Simulation summary

crystal	symmetry	system	functional	remark	highest Γ-point phonon frequency [cm-1]	experiment
spinel ZnCr₂Se₄	-	-	r²SCAN	without LO-TO splitting	300	highest zone-centre phonon = 300 cm⁻¹ (cubic normal spinel, single crystal, 295 K, infrared reflectivity)
cubic Ca₂ZrFeO₆	Fm3̄m, No. 225	-	PET-OMat-S (machine-learned potential)	without LO-TO splitting	762	-
SiO2	Pna21	-	HSE06	without LO-TO splitting	1222	SiO2 (rutile (stishovite), P42/mnm): highest zone-centre phonon = 967 cm⁻¹ (Raman scattering)
trigonal CaRhF₆	P312, No. 149	-	r²SCAN	without LO-TO splitting	611	-
H-NdBO₃	-	-	r²SCAN	without LO-TO splitting	1335	-
B2 NiMn	Pm-3m	+0.8% uniaxial strain along [110]	HSE06	without LO-TO splitting	258	-
hcp Au	-	-0.5% uniaxial deformation along [112̄0]	r²SCAN	without LO-TO splitting	134	-
Sr2Sc2O5	C2/m	-	r²SCAN	has imaginary modes; without LO-TO splitting	610	-
tetragonal BaMgAlSn₂	I4̄m2, No. 119	[001]–[100] shear strain: +2.25%	HSE06	without LO-TO splitting	245	-
monoclinic HfO₂	P2₁/c, No. 14	4 GPa	PBEsol	without LO-TO splitting	765	HfO2 (monoclinic, P21/c) at ambient pressure: highest zone-centre phonon = 774 cm⁻¹ (highest Raman-active mode, Raman spectroscopy)
cubic Lu₆In₂O	Fm3̄m, No. 225	-	PBEsol	without LO-TO splitting	347	-
orthorhombic MnSO₄	Cmcm, No. 63	under biaxial strain of -3.6% in the (001) plane, other dimensions fixed	PBEsol	without LO-TO splitting	1232	-
tetragonal Cu₂HgO₄	I4₁/a, No. 88	-	r²SCAN	without LO-TO splitting	692	-
orthorhombic UO₂Br	Cmcm, No. 63	-	r2SCAN+rVV10	without LO-TO splitting	600	-
wurtzite GaAs	P6₃mc, No. 186	-1.5% biaxial strain parallel to (112̄0)	PBEsol	without LO-TO splitting	271	GaAs (P63mc): highest zone-centre phonon = 267 cm⁻¹ (nanostructure, Raman scattering at room temperature)
monoclinic BaSrPtO₃	C2/m, No. 12	-	r²SCAN	without LO-TO splitting	596	-